Simulation summary

Cu$_{2}$InF$_{6}$ [Pnnm, no. 58] by r2SCAN => elastic modulus c$_{11}$ 35.2 GPa, elastic modulus c$_{12}$ 18.0 GPa, elastic modulus c$_{13}$ 43.8 GPa, elastic modulus c$_{22}$ 66.9 GPa, elastic modulus c$_{23}$ 34.9 GPa, elastic modulus c$_{33}$ 128 GPa
C$_{7}$H$_{6}$N$_{2}$O$_{8}$ [C2, no. 5] by r2SCAN+rVV10 => elastic modulus c$_{44}$ 8.7 GPa, elastic modulus c$_{55}$ 12.3 GPa, elastic modulus c$_{66}$ 14.3 GPa, elastic modulus c$_{15}$ -10.4 GPa, elastic modulus c$_{25}$ 0.9 GPa, elastic modulus c$_{35}$ -2.1 GPa
Fe$_{11}$Co$_{5}$ [P4/mmm, no. 123] by r2SCAN => elastic modulus c$_{11}$ 302 GPa, elastic modulus c$_{12}$ 147 GPa, elastic modulus c$_{13}$ 144 GPa, elastic modulus c$_{33}$ 302 GPa, elastic modulus c$_{44}$ 138 GPa, elastic modulus c$_{66}$ 135 GPa
MgBeSi$_{2}$P$_{4}$ [I$\bar{4}$, no. 82] by r2SCAN => elastic modulus c$_{16}$ -0.1 GPa
Au(SeO3)Cl [P-1] by r2SCAN+rVV10 => elastic modulus c$_{24}$ 13.7 GPa, elastic modulus c$_{25}$ 5.1 GPa, elastic modulus c$_{26}$ 6.0 GPa, elastic modulus c$_{34}$ 7.9 GPa, elastic modulus c$_{35}$ 4.4 GPa, elastic modulus c$_{36}$ -0.1 GPa
BiIn$_{2}$Se$_{4}$ [I4/m, no. 87] by r2SCAN+rVV10 => elastic modulus c$_{11}$ 45.6 GPa, elastic modulus c$_{12}$ 3.9 GPa, elastic modulus c$_{13}$ 8.7 GPa, elastic modulus c$_{33}$ 73.7 GPa, elastic modulus c$_{44}$ 10.0 GPa, elastic modulus c$_{66}$ 14.2 GPa
PdAs$_{4}$ [P2$_{1}$/c, no. 14] by r2SCAN => elastic modulus c$_{46}$ 2.5 GPa
MgIn4Ga [C2/m] by r2SCAN => elastic modulus c$_{44}$ 7.6 GPa, elastic modulus c$_{55}$ 11.1 GPa, elastic modulus c$_{66}$ 8.3 GPa, elastic modulus c$_{15}$ -0.3 GPa, elastic modulus c$_{25}$ 0.2 GPa, elastic modulus c$_{35}$ -0.1 GPa
Bi$_{7}$Ta$_{3}$O$_{18}$ [P1, no. 1] by r2SCAN => elastic modulus c$_{44}$ 44.0 GPa, elastic modulus c$_{55}$ 30.3 GPa, elastic modulus c$_{66}$ 63.4 GPa, elastic modulus c$_{14}$ 0.7 GPa, elastic modulus c$_{15}$ 15.0 GPa, elastic modulus c$_{16}$ 0.1 GPa
2H-MoSe$_{2}$ by r2SCAN+rVV10 => elastic modulus c$_{11}$ 182 GPa, elastic modulus c$_{12}$ 47.8 GPa, elastic modulus c$_{13}$ 14.6 GPa, elastic modulus c$_{33}$ 37.8 GPa, elastic modulus c$_{44}$ 8.4 GPa [measured: C11 = 191 GPa (single crystal, micro-Brillouin light scattering), C12 = 49 GPa (single crystal, micro-Brillouin light scattering), C33 = 54.9 GPa (femtosecond pump-probe), C44 = 18.8 GPa (single crystal, micro-Brillouin light scattering)]
DySb [Fm$\bar{3}$m, no. 225] by r2SCAN+rVV10 => elastic modulus c$_{11}$ 168 GPa, elastic modulus c$_{12}$ 17.4 GPa, elastic modulus c$_{44}$ 28.6 GPa
SmCrS$_{3}$ [Pnma, no. 62] by r2SCAN => elastic modulus c$_{44}$ 61.3 GPa, elastic modulus c$_{55}$ 56.1 GPa, elastic modulus c$_{66}$ 73.1 GPa
Zr$_{2}$NiPdAu$_{2}$In$_{2}$ [P$\bar{4}$m2, no. 115] by r2SCAN => elastic modulus c$_{11}$ 205 GPa, elastic modulus c$_{12}$ 93.6 GPa, elastic modulus c$_{13}$ 139 GPa, elastic modulus c$_{33}$ 156 GPa, elastic modulus c$_{44}$ 49.8 GPa, elastic modulus c$_{66}$ 10.9 GPa
SrCaSi [Pnma, no. 62] by r2SCAN => elastic modulus c$_{11}$ 64.9 GPa, elastic modulus c$_{12}$ 18.6 GPa, elastic modulus c$_{13}$ 19.7 GPa, elastic modulus c$_{22}$ 72.1 GPa, elastic modulus c$_{23}$ 29.9 GPa, elastic modulus c$_{33}$ 63.0 GPa
CoPt$_{9}$In$_{2}$ [P4/mmm, no. 123] by r2SCAN => elastic modulus c$_{11}$ 295 GPa, elastic modulus c$_{12}$ 198 GPa, elastic modulus c$_{13}$ 190 GPa, elastic modulus c$_{33}$ 293 GPa, elastic modulus c$_{44}$ 85.1 GPa, elastic modulus c$_{66}$ 90.7 GPa
AgCu$_{2}$GeF$_{8}$ [P$\bar{1}$, no. 2] by r2SCAN => elastic modulus c$_{11}$ 55.3 GPa, elastic modulus c$_{12}$ 23.9 GPa, elastic modulus c$_{13}$ 28.6 GPa, elastic modulus c$_{22}$ 68.5 GPa, elastic modulus c$_{23}$ 35.7 GPa, elastic modulus c$_{33}$ 94.7 GPa